Simulation summary

Compound; Symmetry; Theory; Result; observed
C6H8MnN10O2; Aea2; r²SCAN+rVV10; "energy above hull 203 meV/atom; cohesive energy 4.73 eV/atom; density 2.01 g/cm³"; -
α-Al2O3; R-3c; r²SCAN+D4; volume 8.4 Å³ per atom; volume = 8.47 Å³/atom (300 K, diffraction)